Formula & Space group & Case & Method & Remark & V/N [Å³ per atom] & measured \\
\hline
La$_2$CuO$_4$ & Cmce & +1.5% uniaxial strain along [010] & PET-MAD-S 1.6 (machine-learned potential) & - & 13.6 & unstrained La2CuO4 (Cmce): volume = 13.63 Å³/atom (diffraction) \\
Ta$_2$NbRu$_2$Cu & P4mm & - & PET-OMat-S (machine-learned potential) & doubtful: it relaxed to a cell whose proportions differ from the given one's by over 8% & 15.7 & - \\
WAlO$_4$ & Cmmm & -2% biaxial strain in the (001) plane & DFT (r2SCAN) & - & 9.7 & unstrained WAlO4 (C2/m): volume = 9.78 Å³/atom (diffraction) \\
Tl$_8$NpS$_6$ & R-3 & - & r²SCAN+rVV10 & - & 29.0 & - \\
monoclinic RbYW$_2$O$_8$ & - & - & DFT (r2SCAN) & - & 13.4 & - \\
Ti$_7$Mo$_6$ & R-3m & +0.75% biaxial strain in the (0001) plane & DFT (r2SCAN) & - & 16.8 & - \\
β-PtO$_2$ & - & - & DFT (PBEsol) & - & 10.7 & - \\
Sr3TaNbO8 & R3m & - & DFT (r2SCAN) & - & 15.8 & - \\
Li$_4$Ag$_2$Te$_3$ & P-3m1 & - & r²SCAN+D4 & - & 23.2 & - \\
alpha-AgF$_2$ & - & - & DFT (r2SCAN) & - & 13.9 & volume = 13.59 Å³/atom (diffraction) \\
La$_2$AuSn$_8$ & P4/mmm & - & DFT (r2SCAN) & - & 27.4 & - \\
VSnO$_4$ & Pmn2$_1$ & - & DFT (r2SCAN) & - & 12.1 & - \\